C₂Cl₄N₃P [No. 63], -1% uniaxial strain along [001] by r2SCAN+rVV10 -> calculated min. direct gap 3.954 eV
MgZn₂WN₄ [No. 121], (100)-oriented surface, 11.7 Å film by HSE -> calculated min. direct gap 1.252 eV
K₂SnH₆ [No. 164] by HSE -> calculated min. direct gap 2.176 eV
C₁₀H₁₄O₄Pt [No. 2], at 2 GPa by r2SCAN+D3(BJ) -> calculated min. direct gap 2.579 eV
cadmium monosulfide [No. 160], -1.5% uniaxial strain along [1-100] by r²SCAN -> calculated min. direct gap 1.559 eV [experiment: unstrained CdS (wurtzite, P63mc): band gap 2.42 eV (at Γ)]
elemental selenium [No. 154] by rVV10 -> calculated min. direct gap 0.862 eV [experiment: Se (P21/c): optical gap 2.2 eV (300 K, optical transmission)]
HgHO [No. 12] by r2SCAN+D3(BJ) -> calculated min. direct gap 0.427 eV
Ga₂AlB₃N₂P₄ [No. 8], +1.5% biaxial strain in the (001) plane by r2SCANh -> calculated min. direct gap 1.046 eV
Ge₂H₆O₂S [No. 63], -1.5% uniaxial strain along [010] by GW (G0W0 from HSE06) -> calculated min. direct gap 5.757 eV
Ta₂S₅ [No. 15] by evGW0@r2SCAN -> calculated min. direct gap 1.372 eV
Zn2GeO4 [Imma], on the lattice of Zn2SiO4 by r2SCANh -> calculated min. direct gap 3.012 eV [experiment: unstrained Zn2GeO4 (R-3): band gap 4.9 eV (300 K)]
MgSn3O4 [P4mm] by HSE06@PBE -> calculated min. direct gap 2.432 eV
C6H8N2O2 [P21/c], +1.2% biaxial strain in the (001) plane by HSE06+D3(BJ) -> calculated min. direct gap 3.355 eV, hole effective mass (harmonic mean over directions) 2.985 m₀, elastic strain energy 0.102 meV per atom, average of the two in-plane principal stresses (tension taken as positive) 0.183 GPa
Ga₂Se₂Te [No. 109], +0.5% uniaxial strain along [001] by GGA-PBEsol -> calculated min. direct gap 1.699 eV
Ag₂HSeI [No. 11], on the lattice of K2HSeI by HSE (remark: doubtful: a control may not isolate what it is meant to, or may not be quite as described) -> calculated min. direct gap 2.384 eV
mercury selenogallate [No. 82], on the lattice of HgGa2S4 by optB88-vdW -> calculated min. direct gap 1.093 eV [experiment: unstrained HgGa2Se4 (thiogallate, I-4): smallest direct gap 1.95 eV (300 K, optical)]
C18H8B2N4O4 [P-1], at 2 GPa by r2SCAN+D3(BJ) -> calculated min. direct gap 0.880 eV
Li2BeSiTe4 [P1], +1.5% biaxial strain in the (001) plane by mTASK -> calculated min. direct gap 1.754 eV
GeIBr₂ [No. 12] by HSE06+D3 -> calculated min. direct gap 3.448 eV, hole effective mass (harmonic mean over directions) 2.029 m₀
HfZrSi2O8 [P-42m], on the lattice of HfZrTi2O8 by DSH -> calculated min. direct gap 3.204 eV, median energy of optical transitions 10.81 eV
YLuAl₂O₆ [No. 164] by HSE -> calculated min. direct gap 5.698 eV
GaAl₄N₅ [No. 82], at 5 GPa by RS-DDH -> calculated min. direct gap 5.410 eV
ZrTe₂O₆ [No. 164] by evGW@r2SCAN -> calculated min. direct gap 6.093 eV
hafnium(IV) oxide [No. 60] by revM06 -> calculated min. direct gap 8.512 eV [experiment: HfO2 (monoclinic, P21/c): smallest direct gap 5.61 eV (powder, 300 K, diffuse reflectance)]